DFT results

Compound; Symmetry; Method; Bulk modulus B0 [GPa]; measured
Bi3Y2La3; P63/mcm, hexagonal; r2SCAN+rVV10; 54; -
PtPd4Nb2; C2/m, monoclinic; DFT-r2SCAN; 221; -
RuCuNi6Co4; I4/mmm, tetragonal; SevenNet-0 (machine-learned potential); 225; -
MoHf2MnN2; Pmma, orthorhombic; DFT-r2SCAN; 218; -
Al2Pd5U; I4/mmm, tetragonal; DFT-r2SCAN; 149; -
MgBaAsF; P4/nmm, tetragonal; DFT-r2SCAN; 48; -
ordered Hf0.8Zr0.2N; I4/m, tetragonal; DFT-r2SCAN; 279; -
Mg2(PO4)Cl; Pna21; DFT-r2SCAN; 82; -
ordered HfTe0.5Se0.5; Pc, monoclinic; PET-OMat-S (machine-learned potential); 118; -
Zn3Pt2Sc; P6/mmm, hexagonal; DFT-PBEsol; 149; -
PdMoTi3; Cmcm, orthorhombic; DFT-r2SCAN; 163; -
Cd2Sr2KSb3; Pnma, orthorhombic; r2SCAN+rVV10; 35; -
Mo5V4Ti; P4/mmm, tetragonal; DFT-r2SCAN; 221; -
Ir4La2Ge3Si; P-4m2, tetragonal; DFT-r2SCAN; 164; -
OsCuCa2O6; P-1, triclinic; r2SCAN+U; 135; -
BiAu2La5; I4/mcm, tetragonal; DFT-r2SCAN; 50; -
CdIrLu4; F-43m, cubic; DFT-r2SCAN; 71; -
AuSrAs; P63/mmc, hexagonal; DFT-r2SCAN; 63; -
α-nickel molybdate; -; r2SCAN+U; 138; -
NiCoMg; Amm2, orthorhombic; DFT-r2SCAN; 128; -
Ni7Pt2Cu; P-1; DFT-r2SCAN; 201; -
LaInAs; P4/nmm; r2SCAN+rVV10; 62; -
Y2SiBr2; R-3m, rhombohedral; rVV10; 30; -
tungsten diboride; R-3m, rhombohedral; DFT-r2SCAN; 322; WB2 (P63/mmc): bulk modulus = 349 GPa (powder, ultrasonic)
Al2CoHf; Cmcm, orthorhombic; MACE-MPA-0 (machine-learned potential); 145; -
C5H6N2NiO6; P-1, triclinic; r2SCAN+U+rVV10; 39; -
Ni4Sr3As4; Immm, orthorhombic; DFT-r2SCAN; 80; -
DyTh3Pd12; P4/mmm; DFT-r2SCAN; 148; -
CaPdGa6; P4/mmm; DFT-r2SCAN; 75; -
Al2Ca2Se3Te2; P-3m1, trigonal; PET-OMAD-S+D3(BJ) (machine-learned potential); 41; -
bismuth orthoborate; Pna21, orthorhombic; DFT-r2SCAN; 36; -
potassium magnesium chloride; Pnma, orthorhombic; r2SCAN+rVV10; 28; -